DFT results

According to r2SCAN+U, Ba2Co9O14 (R-3) has a mean Bader basin volume (Ba) of 22.5 Å³, a mean Bader basin volume (Co) of 8.0 Å³ and a mean Bader basin volume (O) of 11.0 Å³.
At the DFT-HSE06 level, S on Bi's site in BiIn3S4 (Cc) shows a transition level above valence band (+1/-1) of 0.98 eV and a transition level below conduction band (+1/-1) of 0.23 eV.
According to DFT-r2SCAN, tetragonal InGdPtGe2 (I-4m2) has a lowest optical phonon at the zone centre (negative if imaginary) of 32.42 cm⁻¹.
At the r2SCAN+rVV10 level, cubic ThTe(111) on a monoclinic SrAl4O7(100) substrate (remark: this method failed a lab check: work of separation) shows a work of separation of 1.79 J/m².
At the DFT-r2SCAN level, gamma-KNO3 (remark: signs depend on the cell's orientation) shows a piezoelectric strain coefficient (d15) of 15.1 pC/N, a piezoelectric strain coefficient (d22) of -1.7 pC/N, a piezoelectric strain coefficient (d31) of 4.1 pC/N and a piezoelectric strain coefficient (d33) of -26.0 pC/N.
At the DFT-r2SCAN level, the (10-14) surface of SrZrN2 (R-3m) shows a surface energy of 0.78 J/m².
Experiment gives CuMoO4 (P-1) a formation enthalpy of -226.6 kcal/mol. At the r2SCAN+U level, triclinic CuMoO4 (P-1) shows an energy of formation of -1.53 eV per atom.
At the DFT-r2SCAN level, hexagonal YPt6Ga4 (P-6m2) shows a plasma frequency of 3.62 eV, a rms Fermi velocity of 4.32 ×10⁵ m/s, a resistivity times mean free path of 17.8 ×10⁻¹⁶ Ω m², a lowest plasma frequency of 3.44 eV, a highest plasma frequency of 3.95 eV and a resistivity times mean free path along best axis of 14.9 ×10⁻¹⁶ Ω m².
At the DFT-r2SCAN level, trigonal MoAl5 (P321) shows a mean interband ε2 from 800 to 2500 nm of 23.
At the DFT-PBEsol level, monoclinic In4BP3Sb2 (Cm) shows an energy of formation of -0.01 eV per atom.
At the r2SCAN+rVV10 level, monoclinic KGaI4 (P21/c) shows an electrons per atom (filled shells, K 3p) of 6.0, a band centre from the valence band top (filled shells, K 3p) of -12.90 eV, an electrons per atom (filled shells, Ga 4s) of 1.1, a band centre from the valence band top (filled shells, Ga 4s) of -6.72 eV, an electrons per atom (filled shells, Ga 4p) of 1.8 and an electrons per atom (filled shells, I 5p) of 5.3.
At the HISS level, NaAgFeBr4 (P2/m) shows a computed band gap of 4.41 eV.
According to r2SCAN with HSE06 band edges, an aluminum-for-zinc substitution (Al_Zn) in trirutile ZnTa2O6 has an emission width at 300 K (hole capture at charge 0) of 0.65 eV.
According to HSE06 + spin-orbit coupling, holes in LiNbO3-type ZnSnO3 (R3c) has a highest power factor over relaxation time (300 K) of 24 ×10¹⁰ W/(m K² s), a highest power factor over relaxation time (600 K) of 37 ×10¹⁰ W/(m K² s) and a highest power factor over relaxation time (900 K) of 40 ×10¹⁰ W/(m K² s).
According to DFT-r2SCAN, monoclinic CaCrAl11 (C2/m) has a volume of 17.0 Å³ per atom.
Measurements on MnTe2 (cubic, Pa-3) find an ordered moment of 5 μB (for Mn, 4.2 K). According to LDA (VWN), MnTe2 (P-3m1) has a density of states within about 0.2 eV of the Fermi level of 0.706 states/eV per atom, a mean Fermi velocity of 3.727 10⁵ m/s, a spin polarisation near the Fermi level of 0.88 % and a largest spin moment on one atom of 3.214 μB.
According to r2SCAN + spin-orbit coupling, holes in orthorhombic CuC2N3 (Cmcm) has a highest power factor over relaxation time (300 K) of 43 ×10¹⁰ W/(m K² s), a highest power factor over relaxation time (600 K) of 69 ×10¹⁰ W/(m K² s) and a highest power factor over relaxation time (900 K) of 76 ×10¹⁰ W/(m K² s).
At the r2SCAN+rVV10 level, rhombohedral Sr2Pd (R-3m) shows a computed band gap of 0.00 eV.
At the rSCAN level, tetragonal W6PtRh (P4/mmm) (remark: doubtful: it includes the strain energy of another functional's geometry) shows an energy of formation of 0.10 eV per atom.
At the r2SCAN+U level, tetragonal NiAlCrO4 (P41) shows an energy of formation of -2.39 eV per atom.
At the r2SCAN+rVV10 with HSE06 band edges level, P21/m Ta2Se3(10-1) on Pmc21 AlGaN2(010) [wurtzite (10-10)] (remark: this method failed a lab check: a barrier's change between two metals on one substrate) shows an electron barrier of 2.35 eV and a hole barrier of 2.04 eV.
According to r2SCAN+rVV10, orthorhombic ScSbTe3 (Pnma) (300 K) has a median free path (heat carriers) of 13 nm, a median speed (heat carriers) of 1.3 km/s and a median lifetime (heat carriers) of 11 ps.
At the DFT-r2SCAN level, monoclinic TmMoO4F (P21/c) shows a hole mass (at 20° from [101]) of 2.0 m_e, a hole mass (along b) of 2.6 m_e and a hole mass (at 5° from [10−1]) of 22 m_e.
According to DFT-r2SCAN, amorphous silicon boron calcium oxynitride (B/(Si+B+Ca) = 0.18, Ca/(Si+B+Ca) = 0.16, N/(N+O) = 0.57) (remark: a learned potential made the glass) has a static dielectric constant of 8.263.
According to DFT-r2SCAN, rhombohedral LiSr3RuO6 (R-3c) has a distance to the next valence band of its spin of 0.00 eV.
At the PBEsol + spin-orbit coupling level, orthorhombic Y3SiTe2 (Immm) shows a superconducting temperature at other mu star (0.10) of 0.00 K and a superconducting temperature at other mu star (0.16) of 0.00 K.
According to DFT-r2SCAN, tetragonal SrCuAs2 (P4/nmm) has an interband ε2 (3 eV) of 5.9 and an interband ε2 (5 eV) of 7.6.
Experiment gives CrSi2 (P6222) a bulk modulus of 172 GPa (single crystal). At the DFT-PBEsol level, tetragonal CrSi2 (P4/mmm) (remark: not the ground state) shows a bulk modulus of 160 GPa.
At the r2SCAN+U level, inverse weberite MnFeF5·2H2O shows a rms displacement along one axis at 298 K (Mn) of 0.100 Å, a rms displacement along one axis at 298 K (Fe) of 0.085 Å, a rms displacement along one axis at 298 K (O) of 0.166 Å, a rms displacement along one axis at 298 K (H) of 0.198 Å and a rms displacement along one axis at 298 K (F) of 0.128 Å.
According to DFT-r2SCAN, tetragonal ZrWAl6 (P4/mmm) has an elastic constant (C11) of 225 GPa, an elastic constant (C12) of 121 GPa, an elastic constant (C13) of 56.4 GPa, an elastic constant (C33) of 272 GPa, an elastic constant (C44) of 110 GPa and an elastic constant (C66) of 144 GPa.
According to r2SCAN+DMFT at 600 K with a fixed double counting, cubic Mn22GaB6 (F-43m) has a magnetic ions' share of the states at the poorer edge of the gap by DMFT, taken as 0 if there is no gap or a wide band sets it of 0.00 %.
At the DFT-HSE06 level, tetragonal CdGa2SiAs4 (I-42m) shows a computed band gap of 1.17 eV.